HSE06 hybrid DFT gives C₁₁H₁₇N₅S₂ (space group P-1) a calculated smallest direct band-gap energy Eg,dir of 3.17 eV and a calculated band-gap energy (incl. SOC) of 3.12 eV.
HSE06+D3 gives sphalerite-type CdSe a calculated smallest direct band-gap energy Eg,dir of 1.58 eV, a calculated band-gap energy (incl. SOC) of 1.45 eV, a ρ of 5.73 g/cc and an E_hull (compound itself excluded from the hull) of -348 meV per atom. When it is measured, the band gap is 1.7 eV (sphalerite, 300 K, direct), the band gap is 1.7 eV (zincblende, 300 K) and the density is 5.74 g/cm³ (zincblende, 300 K).
HSE06+D3 predicts that rock salt KH has a calculated smallest direct band-gap energy Eg,dir of 4.53 eV.
HSE06 hybrid DFT predicts that RbHgV₂Br₈ (space group C2/m) has a calculated smallest direct band-gap energy Eg,dir of 0.98 eV and a calculated band-gap energy (incl. SOC) of 0.61 eV.
r2SCAN meta-GGA gives Sr₃Al₂NpO₉ (space group P-3m1) a calculated smallest direct band-gap energy Eg,dir of 2.11 eV and a calculated band-gap energy (incl. SOC) of 1.83 eV.
HSE06 hybrid DFT gives TbPS (space group Pnma) (remark: 4f levels left out) a calculated smallest direct band-gap energy Eg,dir of 0.97 eV.
r2SCAN0 gives Sr(OH)₂ (space group Pnma) a calculated smallest direct band-gap energy Eg,dir of 7.20 eV.
HSE06 hybrid DFT gives ordered Cd₀.₂Zn₀.₈S (space group R3m) a calculated smallest direct band-gap energy Eg,dir of 2.75 eV. In experiments on Cd0.2Zn0.8S (alloy, F-43m), the band gap is 3.25 eV (film, 190 nm, optical absorption).
GW (G0W0@r2SCAN) gives Sc₂Se₃ (space group Fddd) a calculated smallest direct band-gap energy Eg,dir of 2.03 eV, a QP weight at the VBM of 0.77, a quasiparticle weight at the conduction band minimum of 0.74, a calculated band-gap energy (incl. SOC) of 1.88 eV and a calculated direct gap Eg,dir with spin-orbit coupling included of 1.88 eV. Measurements on it find a band gap of 2.13 eV.
r2SCAN meta-GGA gives Sr₆CaSn(BO₃)₆ (space group R-3) a calculated smallest direct band-gap energy Eg,dir of 4.82 eV and a calculated band-gap energy (incl. SOC) of 4.75 eV.
r2SCANh predicts that tetragonal CsAuI₃ perovskite has a calculated smallest direct band-gap energy Eg,dir of 1.26 eV. Experimentally, it has an optical gap of 1.31 eV (distorted perovskite, optical reflectivity).
HSE06 hybrid DFT gives RaRuF₆ (space group R-3m) a calculated smallest direct band-gap energy Eg,dir of 2.49 eV.